First-principles data

At the r2SCAN with spin–orbit coupling level, p-type carriers in BaTaSe<sub>3</sub> (P6<sub>3</sub>/mmc) (remark: The undoped crystal's own electrons and holes change the coefficient by 10 μV/K or more up to 10²¹ per cm³ at 300 K, up to 10²¹ at 600 K and up to 10²¹ at 900 K, and the second set's often at heavier doping and lower temperature too. Those values, of which some even have their sign reversed, hang on the overlap, and on giving electrons and holes the same relaxation time. r2SCAN can close a real gap) shows a highest power factor normalised by the relaxation time at 300 K of 0.090 ×10¹⁰ W/(m K² s), a highest power factor normalised by the relaxation time at 600 K of 0.19 ×10¹⁰ W/(m K² s) and a highest power factor normalised by the relaxation time at 900 K of 0.10 ×10¹⁰ W/(m K² s).
At the HSE06 hybrid DFT level, a chemically disordered alloy of Pb<sub>0.889</sub>Mg<sub>0.111</sub>Se (Fm-3m) shows a theoretical E<sub>g</sub> of 1.08 eV.
At the r2SCAN meta-GGA level, Rh<sub>3</sub>Se<sub>8</sub> (R-3) shows a single-crystal elastic constant C11 of 155 GPa, a single-crystal elastic constant C12 of 53.8 GPa, a single-crystal elastic constant C13 of 57.9 GPa, a single-crystal elastic constant C33 of 141 GPa, a single-crystal elastic constant C44 of 68.5 GPa and a single-crystal elastic constant C14 of 14.0 GPa.
According to r2SCAN meta-GGA, SrZn(OH)<sub>4</sub>·H<sub>2</sub>O (P-1) has a compression modulus of 39 GPa.
At the r2SCANh level, Ga<sub>2</sub>AlBP<sub>4</sub> (Amm2) shows a theoretical E<sub>g</sub> of 1.72 eV.
According to HSE06 hybrid DFT, Ba<sub>2</sub>F<sub>5</sub> (Ibam) has a theoretical E<sub>g</sub> of 0.00 eV.
At the r2SCAN meta-GGA level, Y<sub>2</sub>Rh<sub>5</sub>CuSi<sub>2</sub> (P4/mbm) shows a DOS at E<sub>F</sub> of 0.36 per eV per atom.
At the r2SCAN+SOC level, Al substituting for As in LaPtAs (P63/mmc) (1 in 12) (remark: doubtful: it includes the strain energy of another functional's geometry) shows an energy of substitution of 1.27 eV.
At the HSE06 hybrid DFT level, a Ga<sub>Sn</sub> center in rutile SnO<sub>2</sub> (P4<sub>2</sub>/mnm) (remark: further charges may be stable) shows a ZPL position for electron capture by a center of charge 0 of 2.14 eV, a lattice reorganization energy λ (e⁻ capture, initial q = 0) of 1.25 eV, an avg. phonon energy (e⁻ capture at q = 0) of 52 meV, a HR factor S, lower limit (e⁻ capture, charge state 0) of 23.9, a classical electron capture barrier ΔE<sub>b</sub> (initial charge 0) of 0.16 eV and an emission peak energy for radiative electron capture in charge state 0 of 0.89 eV.
At the r2SCAN meta-GGA level, W<sub>5</sub>Mo<sub>7</sub> (C2/m) shows an unscreened plasma frequency of 7.28 eV, an rms Fermi velocity ⟨v_F²⟩^(1/2) of 8.24 ×10⁵ m/s, a ρ·λ of 8.19 ×10⁻¹⁶ Ω m², an ω<sub>p</sub>,min of 7.18 eV, a highest plasma frequency ω<sub>p</sub> in any direction of 7.37 eV and a product of resistivity and electron mean free path along the most favourable axis of 7.95 ×10⁻¹⁶ Ω m².
According to DFT (PBEsol), Cs2LiAlH6 (Fm-3m) has a theoretical direct gap E<sub>g</sub>,dir of 2.654 eV.
According to HSE06 with spin–orbit coupling, conduction-band electrons in Mg<sub>2</sub>AuGaSe<sub>4</sub> (I-42m) has a highest power factor normalised by the relaxation time at 300 K of 1.6 ×10¹⁰ W/(m K² s), a highest power factor normalised by the relaxation time at 600 K of 4.3 ×10¹⁰ W/(m K² s) and a highest power factor normalised by the relaxation time at 900 K of 7.7 ×10¹⁰ W/(m K² s).
At the HSE06 hybrid DFT level, AgMnPO<sub>4</sub> (P-1) shows a theoretical E<sub>g</sub> of 3.30 eV.
At the r2SCAN meta-GGA level, Ti<sub>11</sub>Pt<sub>3</sub>B<sub>12</sub>C<sub>4</sub> (P-3m1) shows a formation energy from the elements of -1.00 eV/atom.
At the r2SCAN with HSE06 band edges level, an O<sub>As</sub> center in BaMgAsF (P4/nmm) (in the growth that favours it most) shows an energy of defect formation with the Fermi level at the gap centre of 1.01 eV.
At the r2SCAN meta-GGA level, Mg<sub>6</sub>As (P-3) shows a net magnetization of 0.00 μ_B/atom.
At the r2SCAN meta-GGA level, MnFe<sub>3</sub>Pt<sub>12</sub> (P4/mmm) shows a single-crystal elastic constant C11 of 334 GPa, a single-crystal elastic constant C12 of 191 GPa, a single-crystal elastic constant C13 of 202 GPa, a single-crystal elastic constant C33 of 327 GPa, a single-crystal elastic constant C44 of 121 GPa and a single-crystal elastic constant C66 of 105 GPa.
At the r2SCAN meta-GGA level, Re<sub>W</sub>-Va<sub>Se</sub> in 2H-WSe<sub>2</sub> (remark: the donor level of Re_W is probably too deep) shows a binding energy of the complex (energy cost of separating the pair) for Re<sub>W</sub><sup>+1</sup> + Va<sub>Se</sub><sup>0</sup> -> (Re<sub>W</sub>–Va<sub>Se</sub>)<sup>+1</sup> of 0.02 eV, a binding energy of the complex (energy cost of separating the pair) for Re<sub>W</sub><sup>0</sup> + Va<sub>Se</sub><sup>0</sup> -> (Re<sub>W</sub>–Va<sub>Se</sub>)<sup>0</sup> of 0.75 eV and a binding energy of the complex (energy cost of separating the pair) for Re<sub>W</sub><sup>0</sup> + Va<sub>Se</sub><sup>-1</sup> -> (Re<sub>W</sub>–Va<sub>Se</sub>)<sup>-1</sup> of 0.89 eV.
At the r2SCAN+rVV10 level, Pn-3m Cu<sub>2</sub>O(111) covered by R-3m Al<sub>4</sub>C<sub>3</sub>(0001) shows a work of separation W<sub>sep</sub> of 1.67 J m-2, a shortest film–substrate distance of 1.84 Å and an interface dipole potential step ΔV of -0.900 eV.
According to rMS-RPBEl, MnGe (P213) (at 15 GPa) has a net magnetization of 1.00 μ_B/atom. Experimentally, MnGe (B20, P213) at ambient pressure has a saturation moment per atom of 0.95 μB (in a saturating field, 5 K, approximate; field-induced technical saturation above about 13 T, helimagnet, magnetization curves).
At the r2SCAN meta-GGA level, the GaAs(110)–Hf interface shows a specific interfacial energy of -0.41 J m-2.
According to PET-OMat-S (machine-learned potential), CaCrMnP<sub>2</sub> (I-4m2) (+3% biaxial strain in the (100) plane, other dimensions held) has a min. optical phonon freq. at Γ (imag. as negative) of 139.3 1/cm.
At the r2SCAN meta-GGA level, La<sub>2</sub>Au<sub>3</sub>InGa<sub>4</sub> (P-4m2) shows a partial DOS of Ga 4p states at E<sub>F</sub> per eV and Ga atom of 0.30.
According to HSE06 with spin–orbit coupling, the Ge<sub>0.875</sub>Sn<sub>0.125</sub>–Si heterointerface, pseudomorphic on Si<sub>0.375</sub>Ge<sub>0.625</sub>(110) has a valence-band edge of the first layer above that of the second layer of 1.01 eV, a theoretical energy gap of the first layer of 0.127 eV and a theoretical energy gap of the second layer of 0.937 eV.
At the r2SCAN meta-GGA level, Y<sub>2</sub>ScN<sub>3</sub> (P-3m1) shows an average frequency weighted by the Y partial VDOS of 197 1/cm, an average frequency weighted by the Sc partial VDOS of 239 1/cm and an average frequency weighted by the N partial VDOS of 423 1/cm.
At the r2SCAN meta-GGA level, NbIrP (P-62m) shows a Nb 4d electron count per atom (filled states) of 4.4, a mean energy of the filled niobium 4d states measured from the Fermi level of -2.96 eV, an Ir 5d electron count per atom (filled states) of 7.9, a mean energy of the filled iridium 5d states measured from the Fermi level of -3.87 eV, a P 3p electron count per atom (filled states) of 3.5 and a mean energy of the filled phosphorus 3p states measured from the Fermi level of -5.80 eV.
According to r2SCAN+rVV10, P63/mmc AuSn(10-11) on Cmcm CaAg(010) has a work of separation W<sub>sep</sub> of 2.00 J m-2 and a shortest film–substrate distance of 2.69 Å.
At the DFT (PBEsol) level, Mg<sub>2</sub>GeO<sub>4</sub> (Cmc2<sub>1</sub>) (at 5 GPa) (remark: without LO-TO splitting) shows an ω<sub>max</sub>(Γ) of 756 1/cm. Measurements on Mg2GeO4 (Fd-3m) at ambient pressure find a highest zone-centre phonon of 777 cm⁻¹ (powder, Raman).
According to r2SCAN meta-GGA, Sc<sub>2</sub>CoAl<sub>4</sub>Si<sub>2</sub> (I4/mmm) has a main component V<sub>zz</sub> of the EFG tensor at Sc of -0.41 ×10²¹ V/m², a quadrupole asymmetry parameter for scandium of 0.00, a Sc quadrupolar coupling constant C<sub>Q</sub> (absolute value) of 2.16 MHz, a highest NQR transition frequency for Sc of 0.462 MHz, a main component V<sub>zz</sub> of the EFG tensor at Co of 3.04 ×10²¹ V/m² and a quadrupole asymmetry parameter for cobalt of 0.00.
According to HSE06 hybrid DFT, N<sub>O</sub>-Va<sub>Ga</sub> in beta-Ga<sub>2</sub>O<sub>3</sub> (remark: N_O–v_Ga(+1) can rearrange into a lower defect; N_O–v_Ga can rearrange into a lower defect; v_Ga(+1) can rearrange into a lower defect; the host may rearrange around v_Ga(+1); v_Ga can rearrange into a lower defect) has a binding energy of the complex (energy cost of separating the pair) for N<sub>O</sub><sup>0</sup> + Va<sub>Ga</sub><sup>+1</sup> -> (N<sub>O</sub>–Va<sub>Ga</sub>)<sup>+1</sup> of 4.56 eV.
At the r2SCAN+rVV10 level, a Va<sub>B</sub><sup>0</sup> center in hexagonal BN shows a total magnetic moment change ΔM upon vacancy formation of 1 Bohr magnetons.
At the r2SCAN+rVV10 level, La<sub>2</sub>Sn<sub>2</sub>O<sub>5</sub> (P2<sub>1</sub>/m) shows a theoretical E<sub>g</sub> of 1.51 eV.